First-principles data

[r2SCAN] triclinic Ra3Si2B6O16 (P-1, No. 2): V/N = 12.0 Å3/atom
[HSE06] tetragonal InGaB2N4 (I-42m, No. 121): V/N = 9.1 Å3/atom
[r2SCAN] Bi16Zr7SiO40 (Cm): V/N = 13.2 Å3/atom
[r2SCAN] Sr2Sc2Ta3Fe2Co2Sb5S2 (I-4m2): V/N = 20.6 Å3/atom
[rigid-ion Morse (force field)] alpha-PbO2-type SnO2 (Pbcn, No. 60): V/N = 11.8 Å3/atom [experimental value: SnO2 (P42/mnm): volume 11.92 Å³/atom (diffraction)]
[r2SCAN] tetragonal SrAu2Sn2 (I4/mmm, No. 139): V/N = 25.4 Å3/atom
[r2SCAN] tetragonal HfTi2AgN (P4/mmm, No. 123): V/N = 15.1 Å3/atom
[HSE06] monoclinic K2Mo3O10 (C2/c, No. 15): V/N = 17.1 Å3/atom [experimental value: volume 16.02 Å³/atom (diffraction)]
[r2SCAN] monoclinic Zn2MnSe3 (Cc, No. 9): V/N = 23.5 Å3/atom
[PET-OMat-S (machine-learned potential)] BaP3 (C2/m), +1% biaxial strain in the (100) plane: V/N = 25.7 Å3/atom
[r2SCAN] monoclinic Au2In2SeS3 (Cm, No. 8): V/N = 26.9 Å3/atom
[r2SCAN] tetragonal LaPdGe (I4_1md, No. 109): V/N = 23.2 Å3/atom